[PBEsol+DMFT] trigonal AlCo₂Si₂ in P-3m1, No. 164, Be dopant on a Si site (Be_Si), 25% Be-doped: largest persistent d-electron local moment in the paramagnet = 0.144 μ_B, largest equal-time local magnetic moment of any d shell = 1.314 μ_B
[r2SCAN meta-GGA] orthorhombic Gd₃LuO₁₆V₄ in C222, No. 21: magnetic polarization J = 0.25 T
[HSE06 hybrid DFT] tetragonal Au₂O₂Sr in I4₁/amd, No. 141: calculated band gap E_g = 2.2 eV
[r2SCAN meta-GGA] Ba3Ga2Ge4 in I41/amd: volumetric mass density = 5.52 g/cm³, energy above the lowest-energy combination of other phases = 75 meV/atom, atomization energy per atom = 3.60 eV per atom, N(E_F) = 0.56 per eV per atom
[r²SCAN+rVV10] tetragonal As₂Ge₂Sr in P4₂mc, No. 105: dE_g/dP = -22.3 meV/GPa, calculated volume deformation potential of the band gap a_V = 1.19 eV, calculated rate of change of the minimum vertical gap with the natural logarithm of volume = 3.34 eV, bulk modulus B = 53.3 GPa
[r2SCAN meta-GGA] Pb2TiO(SeO3)2ClF in P21: dE_g/dP = -32.7 meV/GPa, calculated volume deformation potential of the band gap a_V = 1.32 eV, calculated rate of change of the minimum vertical gap with the natural logarithm of volume = 1.02 eV, bulk modulus B = 40.3 GPa
[HSE06 hybrid DFT] aluminum nitride (AlN), complex formed by a C dopant on a N site and a Li dopant on an Al site (C_N–Li_Al) (remark: C_N–Li_Al can rearrange into a lower defect): metastable (+/0) thermodynamic transition level above the valence band edge = 2.06 eV, metastable (+/0) thermodynamic transition level below the conduction band edge = 3.54 eV, metastable (0/-) thermodynamic transition level above the valence band edge = 1.06 eV, metastable (0/-) thermodynamic transition level below the conduction band edge = 4.53 eV
[HSE06 hybrid DFT] tetragonal AgInS₄Zn₂ in I-42m, No. 121, vacancy on the In sublattice (V_In) (remark: further charges may be stable): (2+/+) thermodynamic transition level above the valence band edge = 0.35 eV, (2+/+) thermodynamic transition level below the conduction band edge = 1.82 eV
[r2SCAN meta-GGA] monoclinic lithium indium tungstate (LiInW₂O₈) in C2/c, No. 15: elastic stiffness C44 = 65.3 GPa, elastic stiffness C55 = 61.0 GPa, elastic stiffness C66 = 34.1 GPa, elastic stiffness C15 = 6.6 GPa, elastic stiffness C25 = -1.5 GPa, elastic stiffness C35 = 12.4 GPa
[r2SCAN meta-GGA] monoclinic strontium disulfide (SrS₂) in C2/c, No. 15: volume per atom = 26 Å³ per atom
[r²SCAN+rVV10] orthorhombic vanadium disulfide (VS₂) in Fmm2, No. 42: CB effective mass m_n* within the layers = 1.2 m_e, electron DOS effective mass = 7.4 m_e, N_C (300 K) = 5.1e+20 cm⁻³, energy difference from the first conduction band to the next with the same spin = 0.60 eV, hole effective mass m_h* = 1.2 m_e, in-plane m_h* = 1.7 m_e
[r2SCAN meta-GGA] orthorhombic Au₅Ba₂Ge in Imm2, No. 44: Ge 4p orbital occupancy per atom = 3.4, E_F-referenced center of mass of the occupied Ge 4p partial DOS = -3.51 eV
[r2SCAN meta-GGA] tetragonal Ca₃Hg₂In in P4/mmm, No. 123: interband imaginary permittivity ε″ at 3 eV = 6.4, interband imaginary permittivity ε″ at 5 eV = 5.2
[r2SCAN meta-GGA] Sr2IrAl2 in R-3m: d_NN(Ir–Al) = 2.53 Å, d_NN(Sr–Al) = 3.29 Å
[r2SCAN meta-GGA] tetragonal O₅S₂Tb₂Ti₂ in I4/mmm, No. 139: S 3p orbital occupancy per atom = 4.7, mean energy of the filled sulfur 3p states measured from the valence band edge = -1.77 eV
[r2SCAN meta-GGA] orthorhombic Co₂NNi₄ in Cmmm, No. 65: G = 77 GPa, Young's modulus of elasticity = 205 GPa
[r2SCAN meta-GGA] (01-15)-oriented rhombohedral K₂O₃Sn₂ surface, top layer half a layer of KO, then Sn: outward shift δz of outer O atoms with respect to mid-slab = -0.20 Å, outward shift δz of outer K atoms with respect to mid-slab = 0.05 Å
[r2SCAN meta-GGA] cubic PtTa₃ in Pm-3n, No. 223: volume per atom = 17 Å³ per atom
[r²SCAN+U] tetragonal BiCrO₆W in P4₂nm, No. 102: Bi-projected mean phonon frequency = 107 1/cm, Cr-projected mean phonon frequency = 287 1/cm, W-projected mean phonon frequency = 192 1/cm, O-projected mean phonon frequency = 428 1/cm
[r²SCAN+U] orthorhombic ClKO₃Pu in Cmcm, No. 63: formation energy = -2.5 eV per atom
[r2SCAN meta-GGA] monoclinic NiSi₃ in P2₁/m, No. 11: intraband plasma frequency = 4.64 eV, rms band velocity at the Fermi level = 6.26 ×10⁵ m/s, figure of merit ρ_0λ = 15.2 ×10⁻¹⁶ Ω m², lowest Drude plasma frequency = 4.06 eV, ħω_p (max) = 5.06 eV, resistivity–mean free path product along the best axis = 13.4 ×10⁻¹⁶ Ω m²
[BEEF-vdW] monoclinic nickel tungstate (NiWO₄) in P2₁/c, No. 14, (0 1 0) face, 7.0 Å thick (remark: doubtful: it includes the strain energy of another functional's geometry): γ_surf = 0.7 J/m2
[r2SCAN meta-GGA] monoclinic BIrPd in P2₁/m, No. 11: N_5d(E_F) of Ir in states/(eV·Ir atom) = 0.44, N_4d(E_F) of Pd in states/(eV·Pd atom) = 0.32, N_2p(E_F) of B in states/(eV·B atom) = 0.079
[r2SCAN meta-GGA] orthorhombic NSc₄Te₃ in Cmmm, No. 65: bulk elastic modulus = 78 GPa
[r2SCAN meta-GGA] Na3WN3 in Cc: elastic stiffness C44 = 32.5 GPa, elastic stiffness C55 = 30.3 GPa, elastic stiffness C66 = 37.1 GPa, elastic stiffness C15 = -7.6 GPa, elastic stiffness C25 = 2.8 GPa, elastic stiffness C35 = 2.3 GPa
[r²SCANh] rhombohedral yttrium scandate (YScO₃) in R3c, No. 161: net magnetic moment μ = 0.0 μB/atom
[HISS] tetragonal As₂CaCs₂Mg in P-4m2, No. 115 (remark: without LO-TO splitting): top zone-centre optical mode = 247 1/cm
[r2SCAN meta-GGA] Nd2SiO5 in P21/c, at 600 K: ω at 50% κ_ph accumulation = 52 1/cm, ω at 90% κ_ph accumulation = 199 1/cm
[r2SCAN meta-GGA] monoclinic Ba₃Ga₂Zn₂ in C2/m, No. 12: mean Bader effective charge Q_B of Ba = 1.12 e, mean Bader effective charge Q_B of Zn = -0.62 e, mean Bader effective charge Q_B of Ga = -1.06 e
[HSE06 hybrid DFT] gamma-gallium selenide in R3m, No. 160: calculated band gap E_g = 1.9 eV [lab value: band gap = 2.0 eV]
[r²SCAN+rVV10 with HSE06 band edges] tetragonal ordered AgIn₀.₅Al₀.₅Te₂ in I-4, No. 82, Sn dopant on an In site (Sn_In), growth conditions most conducive to defect formation: formation energy (charge +1, Fermi level at VBM) = -0.07 eV, formation energy (charge 0, Fermi level at VBM) = 0.82 eV, formation energy (charge -1, Fermi level at VBM) = 2.09 eV
[r2SCAN meta-GGA] Na3Mn2CrSe6 in C2/m: intraband plasma frequency = 1.45 eV, rms band velocity at the Fermi level = 2.38 ×10⁵ m/s, figure of merit ρ_0λ = 59.4 ×10⁻¹⁶ Ω m², lowest Drude plasma frequency = 1.10 eV, ħω_p (max) = 1.61 eV, resistivity–mean free path product along the best axis = 50.0 ×10⁻¹⁶ Ω m²